Computed values

With DFT (r2SCAN), we obtain for LaYIrPd [F-43m] a plasma energy of 5.09 eV, an rms electron group velocity at EF of 6.30 ×10⁵ m/s and a ρλ of 12.3 ×10⁻¹⁶ Ω m².

Calculations on Sr6BiSb2As [P21/c] with r2SCAN+rVV10 yield a c-axis hole effective mass of 1.1 m_e, a hole effective mass along the b axis of 2.9 m_e and a hole effective mass perpendicular to the bc plane of 4.1 m_e.

Calculations on GdBiO4 [C2/c] (temp. 600 K) with DFT (r2SCAN) yield a lattice thermal conductivity along the a axis of 2.9 W/(m K), a lattice contribution to the b-axis thermal conductivity of 2.0 W/(m K) and a κL,c of 2.6 W/(m K).

Calculations on KSr2PuO6 [P21/c] with r2SCAN+U yield a magnetic moment of 0.10 μB/atom.

Calculations on the (10-10) surface of SrZn2 [P63/mmc] (10.0 Å slab) with DFT (r2SCAN) yield a mean density of states in a window of roughly ±0.2 eV centred on EF of 0.596 states/eV per atom.

Calculations on inverse spinel CuFe2O4 [Imma] with B3LYP yield a magnetic moment of 0.14 μB/atom. In experiments on CuFe2O4 (spinel, Fd-3m), the saturation moment per atom is 0.186 μB (0 K).

Calculations on CuCr2O6 [P-1] with hybrid DFT (HSE06) yield a size of the largest magnetic moment inside any chromium atomic sphere of 0.83 Bohr magnetons, a size of the largest magnetic moment inside any copper atomic sphere of 0.72 Bohr magnetons and a size of the largest magnetic moment inside any oxygen atomic sphere of 0.16 Bohr magnetons.

With DFT (r2SCAN), we obtain for Cs3Rb2UO6 [C2/m] a net spin magnetic moment including spin–orbit interaction of 0.59 μB per formula unit.

With DFT (r2SCAN), we obtain for MgAgSn2 [P4/mmm] a 11 component of the elastic stiffness tensor in Voigt notation of 74.6 GPa, a 12 component of the elastic stiffness tensor in Voigt notation of 61.4 GPa, a 13 component of the elastic stiffness tensor in Voigt notation of 42.3 GPa, a 33 component of the elastic stiffness tensor in Voigt notation of 96.7 GPa, a 44 component of the elastic stiffness tensor in Voigt notation of 7.4 GPa and a 66 component of the elastic stiffness tensor in Voigt notation of 14.3 GPa.

Calculations on C_P in CuAl3P2Se2 [P-4m2] with hybrid DFT (HSE06) yield an acceptor ionization energy (0/-) of 0.18 eV and a charge-state transition level (0/-) under the CBM of 1.73 eV.

With r2SCAN with HSE06 band edges, we obtain for V_Y in YSi3N5 [P212121] a zero-phonon energy for electron capture at a centre of charge -2 of 3.09 eV, an E_rel (e⁻ capture at q = -2) of 0.78 eV, a mean phonon energy Eph for capture of an electron by the -2 charge state of 87 meV, a HR factor S, lower limit (e⁻ capture, charge state -2) of 8.9, a classical ΔEb for nonradiative electron capture at charge -2 of 1.73 eV and an emission maximum assuming radiative electron capture by a center of charge -2 of 2.32 eV.

With DFT (r2SCAN), we obtain for ScMoAl2 [Immm] a Mo quadrupolar coupling constant CQ (absolute value) of 1.41 MHz, a maximum molybdenum nuclear quadrupole resonance (NQR) frequency of 0.424 MHz, a principal EFG component Vzz at the Al site of -2.60 ×10²¹ V/m², an EFG asymmetry (Al) of 0.18, an Al quadrupolar coupling constant CQ (absolute value) of 9.21 MHz and a maximum aluminum nuclear quadrupole resonance (NQR) frequency of 2.75 MHz.

Calculations on As_Si in CdSiAsP [I212121] with r2SCAN with HSE06 band edges yield a number of unpaired electrons (q = +1) of 0.00, a number of unpaired electrons (q = 0) of 1 and a number of unpaired electrons (q = -1) of 0.00.

Calculations on C7H6N6O6 [P-1] with r2SCAN+rVV10 shifted to the HSE06 gap yield an E_onset (direct absorption, α = 1/μm) of 2.77 eV, a calculated absorption onset relative to the band gap of 0.06 eV, an E_onset (direct absorption, α = 10/μm) of 2.90 eV, an α_dir(589 nm) of 0.00 per μm and a photovoltaic efficiency limit of a 0.5 μm film from direct optical transitions of 7.3 %.

With r2SCAN+rVV10, we obtain for Cs3BaCa2I9 [P-3m1] a principal EFG component Vzz at the Ba site of -3.69 ×10²¹ V/m², an EFG asymmetry (Ba) of 0.00, a Ba quadrupolar coupling constant CQ (absolute value) of 21.1 MHz, a maximum barium nuclear quadrupole resonance (NQR) frequency of 10.5 MHz, a principal EFG component Vzz at the Ca site of 0.053 ×10²¹ V/m² and an EFG asymmetry (Ca) of 0.00.

Calculations on hexagonal MnCoGe [P63/mmc] with HISS yield a magnetic moment of 1.59 μB/atom. Experiment gives it a net moment of 0.927 μB/atom.

With r2SCAN+U, we obtain for BaFe2(PO4)2 [P1] a calculated band gap of 3.09 eV. In the lab, BaFe2(PO4)2 (R-3) shows an optical gap of 1.5 eV (optical spectroscopy).

With a dielectric-dependent hybrid with spin–orbit coupling, we obtain for a Ba0.5Sr0.5Hf0.25Sn0.75O3/BaZrO3 heterostructure, strained to Ba0.5Sr0.5Hf0.25Sn0.75O3 (001) a valence-band edge of Ba0.5Sr0.5Hf0.25Sn0.75O3 above that of BaZrO3 of -0.182 eV, a calculated band gap Eg of Ba0.5Sr0.5Hf0.25Sn0.75O3 of 4.963 eV and a calculated band gap Eg of BaZrO3 of 5.291 eV.

With DFT (r2SCAN), we obtain for SnSi7 [Amm2] (+2.25% uniaxial strain parallel to [001]) (remark: without LO-TO splitting) a highest-frequency Γ mode without LO–TO splitting of 490 cm-1.

With DFT (r2SCAN), we obtain for Sr2PbO4 [Pbam] a principal EFG component Vzz at the Sr site of -6.78 ×10²¹ V/m², an EFG asymmetry (Sr) of 0.18, a Sr quadrupolar coupling constant CQ (absolute value) of 50.0 MHz, a maximum strontium nuclear quadrupole resonance (NQR) frequency of 8.31 MHz, a principal EFG component Vzz at the Pb site of -30.1 ×10²¹ V/m² and an EFG asymmetry (Pb) of 0.70.

With DFT (r2SCAN), we obtain for Mo3Pb [Pm-3n] a mean density of states in a window of roughly ±0.4 eV centred on EF of 0.612 states/eV per atom.

Calculations on TiIr2 [Fd-3m] with DFT (r2SCAN) yield a ρ of 15.20 g cm⁻³, a mean nearest-neighbour (NN) spacing of 2.703 Å, an a-axis length of 7.229 Å and a minimum nearest-neighbour distance for Ir of 2.556 Å.

Calculations on V_Zn in Zn3(AsO4)2 [P21/c] (crystallographic site 4e, x/a = 0.02, y/b = 0.14, z/c = 0.61) with r2SCAN with HSE06 band edges yield a zero-phonon energy for electron capture at a centre of charge -1 of 2.51 eV, an E_rel (e⁻ capture at q = -1) of 1.48 eV, a mean phonon energy Eph for capture of an electron by the -1 charge state of 59 meV, a HR factor S, lower limit (e⁻ capture, charge state -1) of 25.3, a classical ΔEb for nonradiative electron capture at charge -1 of 0.18 eV and an emission maximum assuming radiative electron capture by a center of charge -1 of 1.02 eV.

Calculations on La5YIn6 [Immm] with DFT (r2SCAN) yield a shear modulus of 21.6 GPa, a Young modulus of 57.0 GPa, a Poisson's ratio ν of 0.32, a ρ of 6.76 g cm⁻³, an incompressibility K of 52.7 GPa and a universal elastic anisotropy (AU) of 4.0.

Calculations on K2Pt(NO2)4Br2 [P21/c] with r2SCAN shifted to the HSE06 gap yield a refractive index nb at 589 nm of 1.96, a refractive index along the c axis at 589 nm of 1.97 and a refractive index n at 589 nm for polarisation normal to (100) of 2.13. When K2Pt(NO2)4Br2 (phase not stated) is measured, the refractive index is 1.811 (single crystal, least principal value, isomer with Br trans to NO2).

Calculations on YNiF6 [P-1] with r2SCAN+U yield a 24 component of the elastic stiffness tensor in Voigt notation of 12.7 GPa, a 25 component of the elastic stiffness tensor in Voigt notation of 10.3 GPa, a 26 component of the elastic stiffness tensor in Voigt notation of -4.0 GPa, a 34 component of the elastic stiffness tensor in Voigt notation of -4.6 GPa, a 35 component of the elastic stiffness tensor in Voigt notation of -1.2 GPa and a 36 component of the elastic stiffness tensor in Voigt notation of -6.3 GPa.

Calculations on AgTe2S4 [C2/m] with r2SCAN+rVV10 yield an ε′(633 nm) of 15 and an absorptive part ε2 of the complex permittivity for 633 nm light of 15.

With a hydrogen-like model (on r2SCAN+rVV10's band mass), we obtain for Be_Al in GaAl3Sb2As2 [P-4m2] (remark: a hydrogen-like estimate) an acceptor transition level relative to the valence band maximum of 0.04 eV and a depth of the deepest CTL from the closest band edge of 0.04 eV.

With DFT (r2SCAN), we obtain for GeSi [P-6m2] (at 300 K) a median phonon MFP for thermal transport of 800 nm, a v_median of heat-carrying phonons of 3.4 km/s and a median heat-carrier lifetime of 220 ps.

With DFT (r2SCAN), we obtain for Sc12Co6Cu [Im-3] a principal EFG component Vzz at the Sc site of -2.07 ×10²¹ V/m², an EFG asymmetry (Sc) of 0.49, a Sc quadrupolar coupling constant CQ (absolute value) of 11.0 MHz, a maximum scandium nuclear quadrupole resonance (NQR) frequency of 2.30 MHz, a principal EFG component Vzz at the Co site of 4.88 ×10²¹ V/m² and an EFG asymmetry (Co) of 0.56.

Calculations on K2SrTa2O7 [I4/mmm] (-2% uniaxial strain along [110]) with DFT (PBEsol) yield an electron effective mass m* of 0.42 m_e.

Calculations on V on Si's site in SiP2O7 [P63/m] with r2SCAN with HSE06 band edges yield a charge-state transition level (2-/3-) referenced to the VBM of 7.80 eV.